formula & symmetry & experimental value & method & result \\
\hline
Mg$_2$CdTe$_3$ & Cc, No. 9 & - & r2SCAN and r2SCAN+rVV10 & refractive index n$_b$ (E ∥ b) 2.371; refractive index for light polarized at θ = 85° from z and φ = 0° from x 2.373; refractive index for light polarized at θ = 5° from z and φ = 180° from x 2.379 \\
MgCdSeS & R3m & - & r2SCAN and r2SCAN+rVV10 & refractive index n$_⊥$ for polarisation normal to c 2.231; n$_c$ 2.200 \\
CdAl$_4$Sb$_4$S & R3m, No. 160 & - & r²SCAN & refractive index n$_⊥$ for polarisation normal to c 3.034; n$_c$ 3.025 \\
MgSe & R3m, No. 160 & MgSe (phase not stated): refractive index = 2.48 (at 589 nm); MgSe (rock salt, Fm-3m): refractive index = 2.44 (at 589 nm) & r2SCAN and r2SCAN+rVV10 & refractive index n$_⊥$ for polarisation normal to c 2.054; n$_c$ 2.070 \\
Ba$_3$GeO$_5$ & R3m, No. 160 & Ba3GeO5 (tetragonal): refractive index = 1.9 (at 589 nm, least principal value) & r²SCAN & refractive index n$_⊥$ for polarisation normal to c 1.845; n$_c$ 1.839 \\
MgHg$_2$Se$_2$S & Cmc2$_1$, No. 36 & - & r2SCAN and r2SCAN+rVV10 & refractive index n$_a$ (E ∥ a) 2.697; refractive index n$_b$ (E ∥ b) 2.690; n$_c$ 2.689 \\
In2TeO6 & P321 & - & r²SCAN & refractive index n$_⊥$ for polarisation normal to c 2.020; n$_c$ 1.970 \\
Ag2SiSe3 & Cc & - & r2SCAN and r2SCAN+rVV10 & refractive index for light polarized at θ = 81° from z and φ = 180° from x 2.593; refractive index for light polarized at θ = 9° from z and φ = 0° from x 2.837; refractive index n$_b$ (E ∥ b) 2.881 \\
TeO$_2$ & Pmc2$_1$, No. 26 & TeO2 (P41212): refractive index = 2.41 (along c); TeO2 (alpha-TeO2 (paratellurite), P41212): refractive index = 2.2565 (single crystal, at 639 nm, in the basal plane) & r²SCAN & refractive index n$_a$ (E ∥ a) 2.303; refractive index n$_b$ (E ∥ b) 2.168; n$_c$ 2.086 \\
WMoSe4 & P-6m2 & - & r²SCAN & refractive index n$_⊥$ for polarisation normal to c 3.897; n$_c$ 2.560 \\
Zn$_3$Te$_2$Se & Cc, No. 9 & - & r²SCAN & refractive index for light polarized at θ = 47° from z and φ = 0° from x 2.722; refractive index n$_b$ (E ∥ b) 2.725; refractive index for light polarized at θ = 43° from z and φ = 180° from x 2.730 \\
LaBiAl2O6 & Imm2 & - & r²SCAN & refractive index n$_a$ (E ∥ a) 2.244; refractive index n$_b$ (E ∥ b) 2.232; n$_c$ 2.204 \\
CHKN$_2$ & P2$_1$2$_1$2$_1$, No. 19 & - & r²SCAN & refractive index n$_a$ (E ∥ a) 1.602; refractive index n$_b$ (E ∥ b) 1.586; n$_c$ 1.590 \\